We ran r2SCAN0 on tetragonal LiBF4 in I-4 and found that its mean atomic volume is 15.0 Å^3/atom. Measurements on LiBF4 (P3121) find a volume of 12.67 Å³/atom (200 K, diffraction).

We ran HSE06 hybrid DFT on trigonal Ba2KSe2Cl in P3m1 and found that its calculated lowest direct bandgap is 3.14 eV.

We ran r2SCAN meta-GGA on orthorhombic MoNbTi in Pmn21 and found that its density is 7.83 g/cm^3, its energy of cohesion is 5.64 eV/atom and its electronic DOS g(EF) is 1.052 per eV per atom.

When tetragonal MgTl2I2Cl2 in I4/mmm is calculated with r2SCAN+rVV10, the ΔHf is -1.34 eV/atom.

When a sheet of TiSnSe4 in P2/m (4 layers) is calculated with DFT-LDA (remark: doubtful: it includes the strain energy of another functional's geometry), the cleaving energy is 0.25 J/m².

When cubic WTa7 in Im-3m is calculated with PET-OMAD-S (machine-learned potential), the bulk modulus B0 is 187 GPa.

When C15 Al2Sc in Fd-3m is calculated with DFT (PBEsol), the density of states N(E) averaged over approximately EF ± 0.2 eV is 0.606 states/eV per atom, the isotropically averaged Drude plasma energy is 3.983 eV and the ρ0λ averaged over transport directions is 13.90 10⁻¹⁶ Ω m².

We ran G₀W₀@r2SCAN on trigonal KB4N4Cl in P3m1 and found that its calculated smallest direct gap from G0W0 with spin-orbit coupling is 7.04 eV and its lowest direct bandgap relative to the fundamental bandgap (one-shot GW with spin-orbit interaction) is 0.69 eV.

When rhombohedral CuBa2O2Br in R-3m is calculated with DFT (PBE), the ΔHf is -2.07 eV/atom.

When rhombohedral CrH3TeO6 in R3 is calculated with r2SCAN meta-GGA, the calculated lowest direct bandgap is 2.20 eV.

When trigonal MoVCs2F6 in P-3m1 is calculated with r2SCAN+U, the density is 4.54 g/cm^3 and the E_hull (compound itself excluded from the hull) is 261 meV per atom.

We ran PBEsol, Reuss's bound at 300 K on tetragonal Cu3Nd4Sb4As4 in P-42m and found that its PBEsol-calculated K_Reuss at 300 K is 76.2 GPa.